Computed values

crystal & symmetry & case & lab value & functional & result \\
\hline
AgLiPo2Rb2 & No. 115 & - & - & r²SCAN+rVV10 & total magnetic moment per atom 0.00 μB per atom \\
barium cobalt selenide BaCo4Se4 & No. 87 & double counting: fixed, kelvin: 600 & - & PBEsol+DMFT at 600 K with a fixed double counting, paramagnetic & paramagnetic DMFT band gap 0.0 eV; correlation-induced mass enhancement calculated with DMFT 2.2; linear specific-heat coefficient γ (DMFT, per f.u.) 56.0 mJ/(mol K²); largest long-lived local moment along one axis in paramagnetic DMFT 0.8 μB; largest DMFT instantaneous local moment m_inst along the spin quantisation axis 1.65 μB \\
Br2Ca2P2Th & No. 166 & - & - & r²SCAN+rVV10 & volume per atom 28.2 A^3/atom \\
tungsten nickel carbide W2NiC2 & No. 139 & - & - & DFT-r2SCAN & total magnetic moment per atom 0.00 μB per atom \\
Hg2IInSe3 & No. 4 & - & - & r²SCAN+rVV10 & E_form -0.42 eV per atom \\
intermetallic Cs2PdBi2 & No. 63 & temperature: 300, doping: 20 & - & scattering in proportion to the density of states in r²SCAN with spin-orbit coupling & Seebeck coefficient at 300 K and an electron concentration of 10²⁰ cm⁻³ with a scattering rate proportional to the density of states -193 μV/K; S (p = 10²⁰ cm⁻³, T = 300 K, τ⁻¹ ∝ DOS) 187 μV/K \\
cubic Y2O3 & Ia-3 & - & longitudinal speed of sound = 6.876 km/s (polycrystal, 99.99% dense, ultrasonic pulse-echo), transverse speed of sound = 3.712 km/s (polycrystal, 99.7% dense, ultrasonic), Debye temperature = 465 K (cubic, single crystal) & r²SCAN, from the elastic constants & compressional wave speed in the polycrystal 6.87 km s⁻¹; v_t (polycrystal) 3.63 km s⁻¹; Debye characteristic temperature from elastic data 490 K \\
LiAsSe2 & Pnma & - & - & DFT-r2SCAN & mass per unit volume 4.19 g/cc; energy relative to competing phases 51 meV per atom; E_coh 2.96 eV per atom \\
intermetallic BaPdAg & No. 194 & - & - & DFT-r2SCAN & mass per unit volume 7.01 g/cc; energy relative to competing phases 59 meV per atom; E_coh 3.41 eV per atom; DOS(E_F) 0.34 per eV per atom \\
magnesium zinc oxide Mg3Zn2O5 & No. 12 & (100) slab, 17.5 Å film & - & rigid-ion Morse (force field) & surface energy γ 2.77 J/m² \\
cesium rubidium scandium oxide CsRbSc2O4 & No. 10 & - & - & r²SCAN+rVV10 & total magnetic moment per atom 0.00 μB per atom \\
InGaAl2Sb4 & Pmm2 & neutral Sb vacancy (next to 2 Al and 2 In), 32-atom cell, from the pure elements & - & PBE+D3 & ΔE_f 2.60 eV \\